C4H4CaO6 (space group C2/c), F replacing O, site 8f at 0.1 0.46 0.8, in equilibrium with the phases into which the crystal would decompose | r²SCAN+rVV10 with HSE06 band edges | formation energy with Fermi level in mid gap 1.09 eV
TiVB2 (space group Amm2) | r²SCAN | shear modulus 215 GPa | Young's modulus 500 GPa
α-AgAlO2 | TM | calculated band gap 1.57 eV; vs lab value: band gap 3.2 eV (3-layer polytype, powder, diffuse reflectance)
BaPtCd2 (space group Cmcm) | r²SCAN | elastic constant (C44) 18.7 GPa | elastic constant (C55) 34.5 GPa | elastic constant (C66) 24.3 GPa
AgZn4Ga (space group C2/c) | r²SCAN | electrons per atom (filled shells, Ga 4p) 3.3 | band centre from the Fermi level (filled shells, Ga 4p) -3.79 eV
Ra3Mn2O8 (space group R-3m) | r²SCAN+U | electrons per atom (filled shells, Mn 3d) 4.8 | band centre from the valence band top (filled shells, Mn 3d) -4.24 eV | electrons per atom (filled shells, O 2p) 5.0 | band centre from the valence band top (filled shells, O 2p) -2.83 eV
VRe7 (space group P4/mmm), on the lattice of VW7 | PET-OMat-S (machine-learned potential) | shear modulus (Hill average) 78.90 GPa | Young's modulus (Hill average) 214.2 GPa | elastic constant C11 384.7 GPa | elastic constant C12 140.5 GPa | elastic constant C13 225.3 GPa | elastic constant C33 297.0 GPa
Cs2Al2ZrMo6O24 (space group P-1) | r²SCAN | energy of formation -2.48 eV/atom
K3VO3S (space group P21/m), N replacing S, in the growth that favours it most | r²SCAN with HSE06 band edges | formation energy with Fermi level in mid gap 2.63 eV
ScAu2Zn2Ga (space group P-3m1) | r²SCAN | resistivity times mean free path along worst axis 13.9 ×10⁻¹⁶ Ω m²
Na8AmSi6O18 (space group R-3m) | r²SCAN | volume 12.6 Å³/atom
CaCuCrS3 (space group P21/m) | r²SCAN and HSE06 | strongest infrared line 281 cm-1 | strongest infrared line's intensity 524 km/mol | total infrared intensity 2329 km/mol | highest polar longitudinal frequency 351 cm-1